First-principles data

With r²SCAN, we obtain for Ga2AlN3 (Cmc2_1) a theoretical density of 5.21 g/cm³, an E_hull (compound itself excluded from the hull) of 1 meV per atom and an E_coh of 4.90 eV/atom. With HSE06+SOC, we obtain for holes in the valence band of Ba2Y2O5 (P4/mmm) a S at carrier concentration 1e+18 cm⁻³ and T = 300 K of 584 μV/K, a S at carrier concentration 1e+19 cm⁻³ and T = 300 K of 386 μV/K, a S at carrier concentration 1e+20 cm⁻³ and T = 300 K of 190 μV/K and a S at carrier concentration 1e+21 cm⁻³ and T = 300 K of 77 μV/K. With r²SCAN, we obtain for a self-localized hole in Ba2Zr7O16 (R-3) a trapping energy of 0.58 eV, a level energy relative to the VBM (E − E_VBM) of 1.63 eV, a distortion energy E_dist of 1.05 eV and a migration barrier of 0.34 eV. Calculations on KSrBe2(BO3)2F (P63/m) with r²SCAN yield a root-mean-square displacement of K along one axis at 0 K of 0.057 angstrom, a root-mean-square displacement of Sr along one axis at 0 K of 0.043 angstrom, a root-mean-square displacement of Be along one axis at 0 K of 0.060 angstrom, a root-mean-square displacement of B along one axis at 0 K of 0.052 angstrom, a root-mean-square displacement of O along one axis at 0 K of 0.060 angstrom and a root-mean-square displacement of F along one axis at 0 K of 0.067 angstrom. Calculations on conduction-band electrons in Ca2Zr7O16 (R-3) with HSE06+SOC yield a S at carrier concentration 1e+18 cm⁻³ and T = 600 K of -757 μV/K, a S at carrier concentration 1e+19 cm⁻³ and T = 600 K of -559 μV/K, a S at carrier concentration 1e+20 cm⁻³ and T = 600 K of -360 μV/K and a S at carrier concentration 1e+21 cm⁻³ and T = 600 K of -154 μV/K. Calculations on BaTi2O5 (Pnma) (temperature: 600 K) with r²SCAN yield a lattice contribution to the thermal conductivity parallel to a of 1.8 W/(m·K), a κ_lat (b axis) of 3.1 W/(m·K) and a lattice part of the thermal conductivity along c of 2.2 W/(m·K). Calculations on Ru5AlSi4 (P4/mmm) with r²SCAN yield a reflectance at 450 nm of 40 %, a reflectance at 550 nm of 38 %, a reflectance at 633 nm of 34 % and a reflectance at 650 nm of 33 %. Calculations on Ca2CrNbO6 (Fm-3m) with r²SCAN+U yield a ΔHf of -3.0 eV/atom. With PBEsol, we obtain for IrSbS (Pca2_1) a mean atomic volume of 18 Å³/atom. Measurements on it find a volume of 18.23 Å³/atom (diffraction). Calculations on wurtzite InN with r²SCAN yield an indium electric field gradient (Vzz) of 1.20 ×10²¹ V/m², a quadrupole asymmetry parameter for indium of 0.00, an abs(CQ) for In of 22.5 MHz, a max. NQR freq. (In) of 3.74 MHz, a nitrogen electric field gradient (Vzz) of -0.079 ×10²¹ V/m² and a quadrupole asymmetry parameter for nitrogen of 0.00. Calculations on CoTeO3 (Pnma) with r²SCAN+U yield an elastic stiffness constant C44 of 76.0 GPa, an elastic stiffness constant C55 of 42.2 GPa and an elastic stiffness constant C66 of 63.4 GPa. With HSEsol, we obtain for CeRhIn5 (P4/mmm) a ΔHf of -0.7 eV/atom. With HSE06, we obtain for GdGaGe2O7 (P2_1/c) a theoretical bandgap energy of 5.0 eV. With r²SCAN, we obtain for BaCa3Al8 (P3m1) an unscreened Drude plasma frequency ħω_p of 4.18 eV, a smallest eigenvalue of the unscreened plasma frequency tensor of 3.49 eV, an energy of the lowest plasmon mode of 12.36 eV, a quasi-static Q_LSPR (−ε1/ε2) at 633 nm of 0.28, a total solar absorptance of an opaque surface of 33 % and a visible light transmittance of a 10 nm film of 24 %. With r²SCAN+rVV10, we obtain for C14H18Cl4 (P21/c) an energy spacing of the two uppermost valence bands of 0.00 eV. Calculations on a (111) slab of LiCu2Si (Fm-3m) (terminated by Li over Cu) with r²SCAN yield a work function φ of 2.6 eV. With r²SCAN+rVV10 shifted to the HSE06 gap, we obtain for U2SnS6 (C2/m) a 589 nm index of refraction with vibration direction nearly normal to (001) of 2.84, an index of refraction for b-polarized light (589 nm) of 2.97 and a refractive index at 589 nm for light polarized at 5° to a of 2.91. Calculations on ω-RhCu2Al7 with r²SCAN yield an absorptive part ε2 of the interband dielectric function averaged from 800 to 2500 nm of 46. Calculations on electrons in Ag2AlBSe4 (I-4) with r²SCAN+SOC yield a largest ratio of power factor to scattering time at 300 K of 1.6 ×10¹⁰ W/(m K² s), a largest ratio of power factor to scattering time at 600 K of 4.3 ×10¹⁰ W/(m K² s) and a largest ratio of power factor to scattering time at 900 K of 8.5 ×10¹⁰ W/(m K² s). With r²SCAN, we obtain for BiBeF5 (C2/c) a bismuth electric field gradient (Vzz) of -13.1 ×10²¹ V/m², a quadrupole asymmetry parameter for bismuth of 0.75, an abs(CQ) for Bi of 134 MHz, a max. NQR freq. (Bi) of 21.3 MHz, a beryllium electric field gradient (Vzz) of -0.064 ×10²¹ V/m² and a quadrupole asymmetry parameter for beryllium of 0.26. With Boltzmann equation in r²SCAN+U, we obtain for MgVO2 (R-3m) (temperature: 300) (remark: without scattering by spins) a r2SCAN+U direction-averaged lattice thermal conductivity κL at 300 K of 37.2 W/(m·K), a r2SCAN+U BTE phonon thermal conductivity κph in the direction of poorest heat conduction at 300 K of 30.73 W/(m·K) and a ratio of κph along the most conductive direction to that along the least conductive (300 K, Boltzmann equation, r²SCAN+U) of 1.31. Calculations on GeSeS glass (atomic ratio Ge:Se:S = 9:75:16) with r²SCAN+rVV10 (remark: a learned potential made the glass) yield a mass per unit volume of 3.89 g/cm³. Calculations on Ge3SeS2 (P2_1/m) with r²SCAN+SOC (remark: The undoped crystal's own electrons and holes change the coefficient by 10 μV/K or more up to 10¹⁸ per cm³ at 600 K and up to 10¹⁹ at 900 K, and the second set's often at heavier doping and lower temperature too. Those values, of which some even have their sign reversed, hang on the gap, and on giving electrons and holes the same relaxation time. r2SCAN usually makes a gap too narrow. HSE06 gives these bands a gap of 0.88 eV) yield a Seebeck coefficient at zero doping and 300 K with 1/τ(E) ∝ DOS(E) of -917 μV/K, a Seebeck coefficient at zero doping and 600 K with 1/τ(E) ∝ DOS(E) of -439 μV/K and a Seebeck coefficient at zero doping and 900 K with 1/τ(E) ∝ DOS(E) of -254 μV/K. With r²SCAN, we obtain for LaEr3S6 (P2_1/m) an electronic part of the relative permittivity (εel) of 6.28, an ε_ionic of 9.48, a refraction index of 2.51, a linear birefringence of 0.040, a sub-gap reflectivity R of 0.184 and a clamped-ion polarisability of 35.7 Å³ per formula unit. Calculations on a (100) slab of In4PAs3 (Pmn2_1) (10.7 Å thick film) with HISS yield a surface ionization potential of 5.6 eV. Calculations on K4Dy3PuS8 (R-3m) with r²SCAN+rVV10 yield a magnitude of the Pu spin magnetic moment with spin-orbit coupling, excluding 4f moments of 4.54 μB and a net non-4f spin moment including spin–orbit interaction of 4.85 μB per formula unit. Calculations on RbOH·H2O (Cmc2_1) with r²SCAN (remark: signs depend on the cell's orientation) yield a d33 coefficient for second-harmonic generation of 0.56 pm/V, a d32 coefficient for second-harmonic generation of 0.30 pm/V and a d31 coefficient for second-harmonic generation of 0.29 pm/V. With r²SCAN, we obtain for Mg14GaAl (P-6m2) a bulk modulus B0 of 43 GPa. Calculations on KNa2CrO4 (I-42m) with PBEsol yield a mean atomic volume of 15 Å³/atom. With r²SCAN+rVV10, we obtain for LaRu4Bi12 (Im-3) an elastic stiffness constant C11 of 174 GPa, an elastic stiffness constant C12 of 44.7 GPa and an elastic stiffness constant C44 of 29.3 GPa. With r²SCAN, we obtain for NaPuSeS (R3m) an energy above the ground-state hull of 3 meV per atom, an E_coh of 4.32 eV/atom, a theoretical density of 6.18 g/cm³ and a heat of formation with spin-orbit effects included of -1.846 eV/atom. With r²SCAN, we obtain for Bi2WO6 (Pca21) an average Bader charge of Bi of 2.00 e, an average Bader charge of W of 3.10 e and an average Bader charge of O of -1.18 e.